Compound & Symmetry & System & Method & Remark & Result & experiment \\
\hline
Na₂Tl₂Pb & #92 & - & r2SCAN & - & density ρ 7.35 g cm⁻³; E_hull (compound itself excluded from the hull) 48 meV atom⁻¹; E_coh per atom 1.96 eV atom⁻¹; Fermi-level density of states 0.15 per eV per atom & - \\
NbMoN₂ & #25 & - & PBEsol & - & density ρ 8.776 g cm⁻³; average nearest-neighbor distance 2.187 Å; unit cell dimension a 2.835 Å; unit-cell edge length b 2.889 Å; lattice parameter c 5.009 Å; ⟨d⟩ from the Nb site to its 6 NNs 2.195 Å & - \\
Si: silicon with 3 O added and 1 Si removed, structure f0113b & - & - & PBEsol & - & total energy change from the initial state -0.37 eV & - \\
BaSrZr₂O₆ & #25 & - & PBEsol & - & static k value 111 & - \\
NiZr₄S₈ & #156 & u: 9.2, double counting: fixed, kelvin: 600 & PBEsol+DMFT at 600 K with U = 9.2 eV and a fixed double counting & - & magnetic-ion PDOS normalized to the total DOS at the poorer DMFT gap edge (0 when the gap is absent or determined by a wide band) 0.0 % & - \\
Zn2NCl & P3m1 & sheet, 3 layers & PET-OMAD-S+D3(BJ) (machine-learned potential) & - & energy of cleavage 0.5 J m⁻² & - \\
β-cristobalite SiO₂ & #122 & +1.5% biaxial strain in the (001) plane & PBE & - & strain energy Es 0.494 meV atom⁻¹; mean in-plane normal stress in the tension-positive convention 0.623 GPa & - \\
TiO & P-62m & - & r2SCAN+rVV10 & - & magnetic moment 0.0 Bohr magnetons per atom & - \\
Hf₃SSe₅ & #146 & - & LDA & - & hole eff. mass (directional harmonic avg.) 0.251 mₑ & - \\
NaSmSe₂ & #166 & - & PBEsol, with HSE06's band energies & - & electron mobility perpendicular to the c axis in a tetragonal, trigonal or hexagonal crystal 55 cm² V⁻¹ s⁻¹; basal-plane hole mobility (tetragonal, trigonal or hexagonal crystal) 14 cm² V⁻¹ s⁻¹; acoustic-phonon contribution to the hole resistivity, to the nearest 5% 5 %; ambipolar charge-carrier mobility (μ_amb) 23 cm² V⁻¹ s⁻¹ & - \\
EuSi(BO3)2 & R-3 & - & r2SCAN+U, with Eu²⁺ and U = 5 eV & - & position of the lowest unoccupied 4f level (r2SCAN+U) 13.3 eV; position of the highest occupied 4f level (r2SCAN+U) 2.7 eV & - \\
BaPdH₃ & #221 & - & r2SCAN & - & magnetic moment 0.0 Bohr magnetons per atom & - \\
Sn₂SbTe & #166 & - & r2SCAN & - & spectral width of the hyperbolic region 0.00 eV; chroma C* 4; color coordinate L* 88; CIELAB a* -1; b* color value (+ yellow, − blue) -4; plasma energy (minimum over polarisation directions) 6.26 eV & - \\
TlMoO₃ & #227 & double counting: following, kelvin: 600 & PBEsol+DMFT at 600 K, paramagnetic & - & paramagnetic DMFT band gap 0.0 eV; correlation-induced mass enhancement calculated with DMFT 1.6; DMFT-calculated electronic heat capacity coefficient per f.u. 33.4 mJ/(mol K²); largest PM-state long-lived site magnetic moment along one axis calculated with DMFT 0.6 Bohr magnetons; maximum DMFT instantaneous local moment √⟨m_z²⟩ 1.66 Bohr magnetons & - \\
Gd₂Ir₃BeSi₄ & #115 & - & r2SCAN & - & formation enthalpy -1.0 eV atom⁻¹ & - \\
LuCr₂O₇ & #1 & - & r2SCAN+U & the magnetic order is undecided & maximum magnetic moment on an individual atom 0.54 Bohr magnetons; magnetization 0.06 T; absolute DOS spin polarization at EF 100 %; energetic preference for ferromagnetism over the lowest-lying alternative ordering 1 meV per magnetic atom & - \\
LaZn & #166 & - & PET-OMAD-S (machine-learned potential) & - & cell volume per atom 25 Å^3/atom & LaZn (Pm-3m): volume 26.37 Å³/atom (diffraction) \\
TlI-type AgCl & #63 & - & r2SCAN+rVV10 & - & magnetic moment 0.0 Bohr magnetons per atom & - \\
Mn2Si2O7 & Cm & - & r2SCAN+U & - & magnetic moment 0.0 Bohr magnetons per atom & - \\
CsClO₂ & #63 & - & r2SCAN+rVV10 & - & magnetic moment 0.0 Bohr magnetons per atom & - \\
RuIr & #187 & - & PBEsol & - & bulk modulus B0 372 GPa & - \\
zinc-blende AlSb & - & at 0.5 GPa & PBEsol & - & calculated smallest direct gap 1.534 eV & AlSb (F-43m) at ambient pressure: smallest direct gap 2.22 eV \\
Ni₃Sn & #194 & - & r2SCAN & - & density ρ 9.77 g cm⁻³; E_hull (compound itself excluded from the hull) 8 meV atom⁻¹; E_coh per atom 4.43 eV atom⁻¹; Fermi-level density of states 0.51 per eV per atom & - \\
orthorhombic SiP₂ & #55 & temperature: 300, bands: hse06, carriers: holes, doping: 19 & perturbation theory (r2SCAN) & - & ε_inf specified in the AMSET settings 7.6 & - \\